Computed values

* AsBi₂PSr₆ (space group P2₁/c): r2SCAN+rVV10 As 4p electron count per atom (filled states) 5.0, occupied As 4p band center relative to the valence band maximum -0.97 eV, P 3p electron count per atom (filled states) 5.0, occupied P 3p band center relative to the valence band maximum -1.08 eV
* P₁₄Sr₃ (space group P2₁/c), vacant strontium site (Va_Sr), Wyckoff 4e, x = 0.2, y = 0.16, z = 0.39: r2SCAN with HSE06 band edges (remark: further charges may be stable) zero-phonon line for electron capture in charge state +2 1.56 eV, dFC (electron capture, initial charge state +2) 0.57 eV, average phonon energy for electron capture in charge state +2 30 meV, lower limit of the Huang-Rhys parameter for electron capture at q = +2 18.6, classical electron capture barrier for charge state +2 0.44 eV, PL peak position for radiative electron capture by the +2 charge state 0.99 eV
* P-4m2 InGaAs2(100) [zincblende (110)] on Pm-3m ScF3(110): r2SCAN+rVV10 work of separation 0.86 J/m2, shortest film–substrate distance 1.99 Å, dipole-induced potential shift at the interface -1.18 eV
* Ni₃O₈Zn₂ (space group C2/m): r2SCAN+U + SOC (remark: The undoped crystal's own electrons and holes change the coefficient by 10 μV/K or more up to 10¹⁹ per cm³ at 900 K, and the second set's often at heavier doping and lower temperature too. Those values hang on the gap, and on giving electrons and holes the same relaxation time. HSE06 gives these bands a gap of 2.32 eV) electrical conductivity per relaxation time σ/τ of the undoped material in its most conductive direction at 600 K 0.00071 ×10¹⁸ per Ω m s, electrical conductivity per relaxation time σ/τ of the undoped material in its most conductive direction at 900 K 0.035 ×10¹⁸ per Ω m s, σ2/τ (undoped, 600 K) 0.00058 ×10¹⁸ per Ω m s, σ2/τ (undoped, 900 K) 0.029 ×10¹⁸ per Ω m s, σ3/τ (undoped, 600 K) 0.00033 ×10¹⁸ per Ω m s, σ3/τ (undoped, 900 K) 0.016 ×10¹⁸ per Ω m s
* scandium oxysulfide (Sc₂O₂S) (space group P-3m1): r2SCAN shifted to the HSE06 gap absorption threshold for vertical transitions at α = 1 μm⁻¹ 3.94 eV, calculated E_onset − Eg 0.74 eV, absorption threshold for vertical transitions at α = 10 μm⁻¹ 4.05 eV, α_dir(589 nm) 0.00 per μm, ideal solar cell efficiency for a 0.5 μm thick absorber with direct absorption only 0.0 %
* Au₄SbSn (space group C2/m): r2SCAN Au 5d electron count per atom (filled states) 9.7, occupied Au 5d band centre relative to EF -4.64 eV, Sn 5s electron count per atom (filled states) 1.8, occupied Sn 5s band centre relative to EF -6.99 eV, Sn 5p electron count per atom (filled states) 2.6, occupied Sn 5p band centre relative to EF -3.85 eV
* CsO₂Sc (space group R-3m): SG4 direction-averaged hole mass mh (harmonic mean) 0.978 m_e
* AuGeO₅Sc (space group Cc): r2SCAN net magnetic moment μ 0.0 μB/atom
* AsFeHLiO₅ (space group P-1), substitutional nitrogen impurity at the oxygen site (N_O) (site 4 of 5), 1-in-20 replacement: r2SCAN (remark: not the ground state) ΔE_sub 4.4 eV
* Br₂Cs₂I₄Nb (space group I4/mmm): r2SCAN+rVV10 critical temperature for antiferromagnetic order 9.1 K, T_ord (mean field) 22 K, Curie-Weiss temperature θCW -22 K, bandwidth of spin-wave excitations 11 meV
* CaInMgY (space group F-43m): r2SCAN interband imaginary permittivity ε″ at 3 eV 12, interband imaginary permittivity ε″ at 5 eV 3.7
* potassium bromate (KBrO₃) (space group R3m): r2SCAN volume per atom 17 Å³/atom; vs experiment: volume = 16.95 Å³/atom (diffraction)
* ZrPd₀.₂₅Ir₀.₇₅Ge (space group Pnma), disordered solid solution: r2SCAN average Ir–Ge nearest-neighbor distance 2.52 Å, average Pd–Ge nearest-neighbor distance 2.54 Å
* Al₂H₄O₉Si₂ (space group Cc): r2SCAN+rVV10 shifted to the HSE06 gap index of refraction along b at a wavelength of 589 nm 1.55, refractive index for 589 nm light polarised at an angle of 22° to the a-axis 1.56, refractive index at 589 nm at 31° to the c axis 1.57; vs experiment: refractive index = 1.563 (dickite, at 589 nm)
* In₆PdSr₂ (space group P-3m1): r2SCAN Bader partial charge averaged over Sr sites 1.33 e, Bader partial charge averaged over Pd sites -0.87 e, Bader partial charge averaged over In sites -0.30 e
* CaGa₃Sc (space group Cmcm): r2SCAN R(450 nm) 43 %, R(550 nm) 47 %, R(633 nm) 50 %, R(650 nm) 52 %